Computed values

formula; space group; system; experimental value; method; V/N [Å^3/atom]
In₂Au; #140; -; In2Au (Fm-3m): volume = 22.91 Å³/atom (diffraction); SG4; 21.5
YLiS₂; #156; -; -; r²SCAN; 22.3
BiS₂; #12; ε_[001] = +0.8%, uniaxial; -; rev-vdW-DF2; 24.0
C₇H₄BrN₃O₂; #14; -; -; r2SCAN+rVV10; 11.6
RhZr₃Hf₃Sb₂; #189; -; -; r²SCAN; 21.4
Cu₅Ge; #155; ε_[11-20] = -0.75%, uniaxial; -; PBEsol; 11.8
Pd₃Pt₆ScY₂; #12; -; -; r2SCAN+SOC; 16.7
AlN; -; -; volume = 10.43 Å³/atom (diffraction); r2SCAN+D3; 10.3
Pt₂PdV; #139; -; -; r²SCAN; 14.6
Al₅Fe; #189; magnetic ordering: ferromagnetic; -; rMS-RPBEl; 14.5
Ga2Se3; I41md; -; Ga2Se3 (Cc): volume = 24.56 Å³/atom (diffraction); LDA; 26.5
Cu₂V₆TiTa₃; #160; -; -; PBEsol; 14.2